Calculated properties

Task: estimate the r2SCAN meta-GGA result for Ni2Mo3O8 in P63mc (+1% uniaxial strain along [0001]) (remark: doubtful: a label or description may not fit the structure that was computed).
Answer: density of states N(E) averaged over approximately EF ± 0.4 eV 0.255 states/eV per atom, spin polarization near the Fermi level -66.30 %, maximum local spin moment 1.650 μB, energy relative to the unstrained structure 0.411 meV/atom and tension-positive uniaxial stress 1.563 GPa
Measurements on unstrained Ni2Mo3O8 (hexagonal, polar honeycomb M2Mo3O8 type, P63mc) find an ordered moment of 1.47 μB (single crystal, for Ni, 2 K, single-crystal neutron diffraction).

Q: What does r2SCAN meta-GGA give for Al₂Zn₄Mg₃ in #12?
A: The absorption cross section per unit volume of a small sphere in water from 400 to 700 nm is 7.1 μm²/μm³ and the absorption cross section per unit volume of a small sphere in water from 700 to 1350 nm is 2.7 μm²/μm³.

Task: estimate the r2SCAN+rVV10, with independent particles result for SnHgCu₂Te₂Se₂ in #5.
Answer: extinction coefficient k of the film at 365 nm 1.60 and refractive index n of the film at 365 nm 3.08

Q: What does HSE06 hybrid DFT give for the (001) facet of Sr₈N₄O in #216 (16.2 Å film) (remark: doubtful: it includes the strain energy of another functional's geometry)?
A: The surface energy is 0.47 J/m2.

Q: What does DFT (PBEsol) give for Fe₂Y₄Cd₃ in #10 (on the lattice of Mg3Y4Fe2)?
A: The speed of sound (longitudinal, polycrystalline) is 3.532 km s⁻¹, the isotropic aggregate VS is 1.922 km s⁻¹ and the Debye temperature derived from elastic moduli is 223.2 K.

Task: estimate the r2SCAN meta-GGA result for Zn₃CuRu in #63.
Answer: V/N 13.1 Å3/atom

Q: What does HSE06 hybrid DFT give for AlIn₃N₃Sb in #25?
A: The density of states N(E) averaged over approximately EF ± 0.2 eV is 0.102 states/eV per atom, the Hill-averaged shear modulus GH is 43.21 GPa, the Hill Young's modulus EH is 114.2 GPa, the Poisson's ratio (Voigt–Reuss–Hill average) is 0.322, the speed of sound (longitudinal, polycrystalline) is 5.136 km s⁻¹ and the isotropic aggregate VS is 2.633 km s⁻¹.

Q: What does r2SCAN meta-GGA give for InPtSc in #189?
A: The modulus of rigidity (G) is 41 GPa and the elastic modulus is 110 GPa.

Q: What does r2SCAN meta-GGA give for BaLaCuO2(BO3) in P4bm?
A: The mean Bader atomic volume of barium is 22.3 Å^3, the mean Bader atomic volume of lanthanum is 17.3 Å^3, the mean Bader atomic volume of copper is 10.0 Å^3, the mean Bader atomic volume of boron is 1.5 Å^3 and the mean Bader atomic volume of oxygen is 13.1 Å^3.

Q: What does r2SCAN with HSE06 band edges give for N on O's site in HoAl3(BO3)4 in R32 (site 9e at 0.59 0 0.5) (remark: further charges may be stable)?
A: The unpaired electron count at charge 0 is 1 and the unpaired electron count at charge -1 is 0.00.

Task: estimate the r2SCAN meta-GGA result for In₃PtLi₃O₈ in #166.
Answer: 5d-projected electron count per Pt site in the occupied bands 7.6, band center ε_5d − E_VBM of occupied Pt states -3.16 eV, 5s-projected electron count per In site in the occupied bands 0.6, band center ε_5s − E_VBM of occupied In states -5.02 eV, 5p-projected electron count per In site in the occupied bands 0.7 and band center ε_5p − E_VBM of occupied In states -3.68 eV

Task: estimate the r2SCAN+rVV10 result for InSe in I4/mcm.
Answer: K0 30 GPa
In the lab, InSe (3-layer polytype, R3m) shows a bulk modulus of 35 GPa (ultrasonic measurement).

Q: What does r2SCAN+rVV10 with HSE06 band edges give for the orthorhombic InGaN₂ (010) [wurtzite (10-10)]/foordite SnNb₂O₆ (100) interface?
A: The valence-band offset (InGaN₂ minus SnNb₂O₆) is 0.10 eV and the conduction-band offset (InGaN₂ minus SnNb₂O₆) is -0.79 eV.

Task: estimate the r2SCAN+rVV10 result for TiSiTe₆ in #12.
Answer: ratio of bulk to shear moduli (K/G) 1.61, vl 2.79 km s⁻¹, transverse sound velocity 1.63 km s⁻¹, mean sound speed 1.80 km s⁻¹, Debye temperature (ΘD) 174 K and minimum lattice thermal conductivity 0.35 W/(m·K)

Task: estimate the HSE06 hybrid DFT result for TcMgCl₆ in #12.
Answer: computed minimum direct band gap 2.63 eV

Q: What does r2SCAN+rVV10 give for glassy C:H (30 at.% H, 2.675 g/cm3) (remark: a learned potential made the glass; the glass is under strong stress; this method failed its lab check; its conductivities tend to be low)?
A: The Allen–Feldman κ at 100 K is 0.460 W/(m·K), the Allen–Feldman κ at 150 K is 0.870 W/(m·K), the Allen–Feldman κ at 200 K is 1.29 W/(m·K), the Allen–Feldman κ at 250 K is 1.68 W/(m·K), the Allen–Feldman κ at 400 K is 2.57 W/(m·K) and the Allen–Feldman κ at 500 K is 2.95 W/(m·K).